Simulation summary

crystal, symmetry, case, measured, method, remark, effective mass of electrons [m_e]
rutile SnO₂, -, "(001) biaxial strain, ε = -1.6%", "unstrained SnO2 (rutile, P42/mnm): electron mass 0.24 m_e", PBEsol, -, 0.18
defect chalcopyrite HgGa₂Se₄, #82, -, -, WC, -, 0.10
GaAl3N4, Cm, "-1.5% biaxial strain in the (001) plane, other dimensions held", -, PBEsol, -, 0.28
AlB₂N₂P, #119, "(001) biaxial strain, ε = -2.4%", -, LDA, -, 0.31
zincblende ZnS, -, -, electron mass 0.2 m_e (infrared cyclotron resonance in pulsed fields), PBE, -, 0.17
GeSi₃, #156, -1% [0001] uniaxial strain, -, PBE, -, 0.28
SnSSe, #164, "(0001) biaxial strain, ε = +0.5%", -, r2SCAN+rVV10, -, 0.32
rhombohedral NaN₃, -, under 10 GPa pressure, -, LDA, -, 1.31
PbFCl-type SrFI, -, -, -, rev-vdW-DF2, -, 0.30
I-Cu₂WSe₄, -, -, -, r2SCAN, -, 2.11
K₂CdSn, #63, -, -, r2SCAN+rVV10, -, 0.51
GaB₇N₈, #44, -, -, rev-vdW-DF2, -, 0.59
defect chalcopyrite CdIn₂Se₄, #82, -, "CdIn2Se4 (α, P-42m): electron mass 0.15 m_e (300 K, thermoelectric power)", r2SCAN+rVV10, -, 0.15
LuMg₂SbO₆, #146, -, -, r2SCAN, -, 0.42
In₂AlN₃, #156, -, -, PBEsol, doubtful: the gap is so narrow that the bands may be inverted, 0.06
Cd3ZrSe2Cl6, P2, -, -, r2SCAN, -, 0.41
PtS, #131, -, -, PBE, -, 1.02
B2NP, P-6m2, at 1 GPa, -, BLYP+D3(BJ), -, 0.13
otavite (CdCO₃), #167, -, -, r2SCAN, -, 0.57
CdInAlTe₄, #82, -, -, r2SCAN+rVV10, -, 0.51
K₂TaVO₆, #225, -, -, PBEsol, doubtful, 0.40
B₃PSb₂, #156, "(0001) biaxial strain, ε = -1%", -, r2SCAN, -, 0.33
K2NiF4-type Sr₂TiO₄, -, "(001) biaxial strain, ε = -3%", -, WC, doubtful, 0.53
zincblende SiGe, -, "ε_biax = +1% in the (001) plane, all other strains zero", -, LDA, -, 0.27
YScAl₂N₄, #25, -, -, PBE, -, 0.37
InAlN₂, #160, "(0001) biaxial strain, ε = -1.5%", -, revPBE+D3(BJ), -, 0.15
NaSbO3, R-3c, -, -, r2SCAN, -, 0.47
BaCdAs₂O₇, #2, -, -, r2SCAN, -, 0.42
zinc-blende InP, F-43m, -1.5% uniaxial strain along [001], unstrained InP (F-43m): electron mass 0.077 m_e (conductivity), PBE, -, 0.04
InAl₂BN₄, #111, +2% [001] uniaxial strain, -, LDA+SOC, -, 0.28
LaGaTeO₆, #149, -, -, r2SCAN, -, 0.62
Rb2PtC2, P-3m1, -, -, PBEsol, -, 0.27